With optB88-vdW, we obtain for CsCl-type RuSi (Pm-3m) an atomic volume of 12.9 Å³ per atom.

Calculations on CsKTl2S4 (I422) with DFT-r2SCAN yield an atomic volume of 29.3 Å³ per atom.

Calculations on ordered Ta$_{0.5}$Nb$_{0.5}$Mo (Cmm2, orthorhombic) with PET-OMAD-S (machine-learned potential) yield an atomic volume of 16.4 Å³ per atom.

Calculations on barium metaplumbate (R3m, rhombohedral) with DFT-PBE yield an atomic volume of 17.0 Å³ per atom. In experiments on BaPbO3 (C2/m), the volume is 15.47 Å³/atom (diffraction).

Calculations on TiAl3-type TaGa$_3$ with PET-MAD-S 1.6 (machine-learned potential) yield an atomic volume of 15.5 Å³ per atom. In the lab, it shows a volume of 16.05 Å³/atom (diffraction).

With r2SCAN+U, we obtain for YbCrO3 (Pnma) an atomic volume of 10.7 Å³ per atom.

Calculations on vacancy-ordered double perovskite cesium tin(IV) iodide with optB86b-vdW yield an atomic volume of 43.4 Å³ per atom. As measured, it has a volume of 43.67 Å³/atom (293 K, diffraction).

Calculations on barium orthoborate (Cmc2$_1$, orthorhombic) with DFT-r2SCAN yield an atomic volume of 18.0 Å³ per atom.